{"formula": "TiFe2Cd intermetallic", "sg": "P4/mmm", "xc": "MACE-MPA-0 (machine-learned potential)", "enthalpy of formation [eV/atom]": 0.14}
{"formula": "Ti5Re3", "sg": "P4/mmm", "xc": "PBEsol", "enthalpy of formation [eV/atom]": -0.31}
{"formula": "Zr3Nb2Os3 intermetallic", "sg": "P6_3/mcm", "xc": "PBEsol", "enthalpy of formation [eV/atom]": -0.33}
{"formula": "La4Ru2Au intermetallic", "sg": "Cc", "xc": "r2SCAN", "enthalpy of formation [eV/atom]": -0.43}
{"formula": "Nb2Ni7 intermetallic", "sg": "C2/m", "xc": "OFR2", "remark": "doubtful: it includes the strain energy of another functional's geometry", "enthalpy of formation [eV/atom]": -0.28}
{"formula": "barium zinc oxide BaZn2O3", "sg": "Cmc2_1", "xc": "PBEsol", "enthalpy of formation [eV/atom]": -1.89}
{"formula": "In2Se3 (indium sesquiselenide)", "sg": "R3m", "case": "no spin", "xc": "r2SCAN+rVV10", "enthalpy of formation [eV/atom]": -0.68, "experimental value": "In2Se3 (R3m): formation enthalpy = -275.8 kJ/mol (recommended value from an assessment of experiments)"}
{"formula": "Ca4Rh9Ga5 intermetallic", "sg": "R-3m", "xc": "r2SCAN", "enthalpy of formation [eV/atom]": -0.69}
{"formula": "Ca2SnO4", "sg": "I4/mmm", "xc": "SevenNet-l3i5 (machine-learned potential)", "enthalpy of formation [eV/atom]": -2.34}
{"formula": "iron lead silicide Fe6PbSi", "sg": "R-3m", "xc": "LAK", "remark": "doubtful", "enthalpy of formation [eV/atom]": 0.27}
{"formula": "NiAs-type MgS", "sg": "P63/mmc", "xc": "HSE06", "enthalpy of formation [eV/atom]": -1.56, "experimental value": "MgS (niningerite, Fm-3m): formation enthalpy = -348 kJ/mol (298.15 K)"}
{"formula": "Ba2Au17 intermetallic", "sg": "R-3m", "xc": "r2SCAN", "enthalpy of formation [eV/atom]": -0.31}
{"formula": "zirconium copper silicide Zr2CuSi", "sg": "Pmc2_1", "xc": "r2SCAN", "enthalpy of formation [eV/atom]": -0.61}
{"formula": "YTiIr2", "sg": "Fm-3m", "xc": "r2SCAN", "enthalpy of formation [eV/atom]": -0.68}
{"formula": "ZrNiAuAl intermetallic", "sg": "P-3m1", "xc": "r2SCAN-L", "remark": "doubtful: it includes the strain energy of another functional's geometry", "enthalpy of formation [eV/atom]": -0.57}
{"formula": "Sc2RuIn2 intermetallic", "sg": "I4/mmm", "xc": "r2SCAN", "enthalpy of formation [eV/atom]": -0.47}